Computed values

the Y-Fe-Ga compound YFe4Ga8 [#139] was studied in r2SCAN meta-GGA, where its volume equals 15 Å³/atom. Within r2SCAN+rVV10, C15H13N3 [P21] is found to have a volume of 9 Å³/atom. Within rev-vdW-DF2, BiInSb2S3Te3 [#8] (Cm order with 67% unlike pairs) is found to have a volume of 29 Å³/atom. RhAsSe [P213] (at 10 GPa) was studied in PET-OMAD-S (machine-learned potential), where its volume equals 16 Å³/atom. Within DFT (PBEsol), GaInSTe [#46] (at 3 GPa) is found to have a volume of 23 Å³/atom. Within SevenNet-l3i5 (machine-learned potential), W3Si5C8 [#156] is found to have a volume of 11 Å³/atom. Within DFT (PBEsol), the Y-Pd-Al compound YPd2Al [#194] (+1% biaxial strain in the (0001) plane) is found to have a volume of 18 Å³/atom. calcite-type zinc carbonate (at 3 GPa) was studied in r2SCAN meta-GGA, where its volume equals 9 Å³/atom. Experiment gives ZnCO3 (R-3c) at ambient pressure a volume of 9.39 Å³/atom (diffraction). Within r2SCAN meta-GGA, V6PdGa [Pm-3] is found to have a volume of 14 Å³/atom. Within r2SCAN meta-GGA, the Ca-Pd-In-Al compound Ca2Pd5InAl2 [#127] is found to have a volume of 18 Å³/atom. Within r2SCAN meta-GGA, kamchatkite (KCu3O9S2Cl) [#62] is found to have a volume of 14 Å³/atom. In the lab, KCu3O9S2Cl (Pna21) shows a volume of 13.70 Å³/atom (diffraction). Cu4TeS3 [P3m1] was studied in r2SCAN meta-GGA, where its volume equals 19 Å³/atom.